Simulation summary

Within r²SCAN, orthorhombic magnesium sulphate (Pnma) is found to have a mean on site force constant (Mg) of 152 N/m, a mean on site force constant (S) of 1293 N/m and a mean on site force constant (O) of 387 N/m.
Within r²SCAN, the (1 0 1) facet of B19 MgCd (top layer Cd, then Mg) is found to have a surface energy of 0.8 J/m².
Within HSE06, BeAg2SnTeS3 (P1) is found to have a volume of 23 Å³ per atom.
Within r2SCAN+rVV10, TbTe (100) deposited on Ag2O (100) is found to have a shortest distance across of 2.03 Å.
Within r2SCAN+rVV10, B3 beryllium selenide is found to have a volume of 17 Å³ per atom.
Within r²SCAN, the (111) surface of Hf3Zn3N (Fd-3m) (ending in 3 Zn over 3 Hf and, on the other side, ending in 3 Hf over ZnN3) is found to have a mean surface energy of 1.91 J/m² and a mean tensile surface stress averaged over directions of 2.8 N/m.
tetragonal CoPtSn4 (P4/mmm) was studied in r²SCAN, where its energy of formation equals -0.2 eV per atom.
Within r2SCAN with HSE06 band edges, Ag on In's site in AgInS2 (Pna21) (in the growth that favours it most) is found to have a formation energy with Fermi level at valence band top (charge -1) of 1.89 eV and a formation energy with Fermi level at valence band top (charge -2) of 3.23 eV.
Ag2O3 (110)/cubic GeTe (111) was studied in r2SCAN+rVV10 with HSE06 band edges, where its valence offset (film less substrate) equals -1.88 eV and its conduction offset (film less substrate) equals -0.46 eV.
rhombohedral niobium sesquioxide (R-3) was studied in r²SCAN, where its mean on site force constant (Nb) equals 403 N/m and its mean on site force constant (O) equals 197 N/m.
ZnNiAl4O8 (R3m) was studied in r2SCAN+U (remark: without LO-TO splitting), where its top optical phonon equals 782 cm⁻¹.
rhombohedral La2Fe2Ni15 (R-3m) was studied in r²SCAN, where its net moment equals 0.7 μB per atom.
As measured, SrSnO3 (Pnma) has a field gradient asymmetry of 0.73 (for Sr, by nuclear magnetic resonance) and a quadrupole coupling of 31.6 MHz (for Sr, for ⁸⁷Sr, by nuclear magnetic resonance). tetragonal strontium stannate was studied in r²SCAN, where its field gradient Vzz (Sr) equals -6.15 ×10²¹ V/m², its field gradient's asymmetry (Sr) equals 0.00, its quadrupole coupling size (Sr) equals 45.4 MHz, its highest NQR line (Sr) equals 7.56 MHz, its field gradient Vzz (Sn) equals 1.50 ×10²¹ V/m² and its field gradient's asymmetry (Sn) equals 0.00.
Within r2SCAN+U, NiPtSbO6 (P42nm) is found to have a quadrupole coupling size (Sb) of 73.3 MHz and a highest NQR line (Sb) of 21.4 MHz.
Within HSE06, LaGaZrO5 (C2/c) is found to have a computed least direct gap of 5.93 eV and a computed band gap with spin-orbit coupling of 5.87 eV.
Within r²SCAN, rhombohedral Th3Pt4 (R-3) is found to have a bulk modulus of 136 GPa.